{"formula": "zinc-blende Si₀.₅Ge₀.₅", "case": "under biaxial strain of -0.5% in the (001) plane", "xc": "Tersoff (force field)", "mean atomic volume [A^3/atom]": 21}
{"formula": "half-Heusler TiNiSi", "xc": "LDA", "mean atomic volume [A^3/atom]": 14, "lab value": "TiNiSi (Pnma): volume = 13.19 Å³/atom (diffraction)"}
{"formula": "ThSb₂ (thorium diantimonide)", "sg": "P4/nmm, No. 129", "xc": "r2SCAN", "mean atomic volume [A^3/atom]": 30, "lab value": "volume = 28.97 Å³/atom (diffraction)"}
{"formula": "Ca₃Ni₆RuB₂", "sg": "R-3m, No. 166", "xc": "r2SCAN", "mean atomic volume [A^3/atom]": 13}
{"formula": "TiNb₂Al", "sg": "P4/mmm, No. 123", "xc": "AM05", "mean atomic volume [A^3/atom]": 17}
{"formula": "rock-salt zirconium nitride", "sg": "Fm-3m, No. 225", "xc": "PET-MAD-S 1.6 (machine-learned potential)", "mean atomic volume [A^3/atom]": 12, "lab value": "volume = 11.99 Å³/atom (diffraction)"}
{"formula": "Ac₄PtTl₁₂", "sg": "Im-3m, No. 229", "xc": "r2SCAN", "mean atomic volume [A^3/atom]": 30}
{"formula": "ZnInNTe", "sg": "Pna2₁, No. 33", "xc": "r2SCAN", "mean atomic volume [A^3/atom]": 21}
{"formula": "D022 vanadium trialuminide", "sg": "I4/mmm, No. 139", "xc": "r2SCAN", "mean atomic volume [A^3/atom]": 14}
{"formula": "PrCdCo2O6", "sg": "R32", "xc": "r2SCAN", "mean atomic volume [A^3/atom]": 11}
{"formula": "stannite-type copper cadmium tin selenide", "xc": "r2SCAN", "mean atomic volume [A^3/atom]": 25, "lab value": "volume = 24.26 Å³/atom (diffraction)"}
{"formula": "TiNbC₂", "sg": "P4/mmm, No. 123", "xc": "PET-OMAD-S (machine-learned potential)", "mean atomic volume [A^3/atom]": 10}